Simulation summary

| Compound | Symmetry | System | Theory | Remark | Result | experimental value |
|---|---|---|---|---|---|---|
| PdNaKF6 | P312 | - | r2SCAN | - | shortest Pd–F distance 1.92 Å; shortest Na–F distance 2.29 Å; shortest K–F distance 2.65 Å | - |
| B3N2P | Imm2 | - | BLYP | doubtful | reciprocal of the direction-averaged inverse hole effective mass 0.431 mₑ | - |
| LaGe in contact with BP(001) | - | - | r2SCAN with HSE06 band edges | this method failed its lab check | electron Schottky barrier 0.99 eV; hole Schottky barrier 0.96 eV | - |
| Ga2AuNi3 | P4/mmm | - | r2SCAN | - | bulk modulus B 179 GPa | - |
| Al3Ir2NiZr3 | P-62m | - | r2SCAN | - | g(EF) 0.42 per eV per atom | - |
| AlMg2NaS4 | I-42m | +2.4% biaxial strain in the (100) plane, other dimensions held | PBEsol | without LO-TO splitting | highest phonon wavenumber at q = 0 (without LO–TO splitting) 418 cm-1 | - |
| ordered Mg0.5Zn0.5Te | P-4m2 | V_Te defect | DD-RSH-CAM | further charges may be stable | (2+/0) defect level above the top of the valence band 1.51 eV; (2+/0) defect level below the bottom of the conduction band 1.61 eV; (0/2−) defect level above the top of the valence band 2.57 eV; (0/2−) defect level below the bottom of the conduction band 0.55 eV | - |
| AlCoSi | P21/m | - | SevenNet-0 (machine-learned potential) | - | isotropic shear modulus μ (Hill approximation) 35.62 GPa; VRH Young's modulus 96.74 GPa; Voigt-Reuss-Hill Poisson ratio ν_VRH 0.358; polycrystalline longitudinal elastic wave velocity vl 5.896 km s⁻¹; transverse sound velocity vt of the polycrystalline aggregate 2.773 km s⁻¹; θD^el 389.1 K | - |
| Pd4NiFe | Cmmm | - | r2SCAN | - | Fe local moment 3.49 μB; Ni local moment 1.00 μB | - |
| platinum ditelluride (PtTe2) | Pa-3 | - | SOGGA | - | atomic volume 23.4 Å³ per atom | PtTe2 (P-3m1): volume 24.43 Å³/atom (diffraction) |
| Au5Ag2Pd5 | C2/m | - | r2SCAN | - | real permittivity ε′ at 633 nm -6.8; Im(ε) at 633 nm 16 | - |
| C12H14N2S6 | P-1 | - | r2SCAN+rVV10 | - | CBM effective mass 5.90 mₑ | - |
| Ag3Cs4F10 | I4/mmm | - | r2SCAN | - | shortest Ag–F distance 2.16 Å; shortest Cs–F distance 3.01 Å | - |
| Hf3Pd4Sb4 | Pm | - | HSE06 | - | theoretical energy gap 0.00 eV | - |
| Ru2Ca2O7 | Ima2 | - | r2SCAN | - | one-dimensional rms displacement of Ca atoms at 298 K 0.107 Å; one-dimensional rms displacement of Ru atoms at 298 K 0.056 Å; one-dimensional rms displacement of O atoms at 298 K 0.087 Å | - |
| C12H16ClN3O2S | P-1 | - | HSE06 | - | theoretical direct band gap 4.24 eV; bandgap calculated with spin–orbit coupling (SOC) 4.22 eV | - |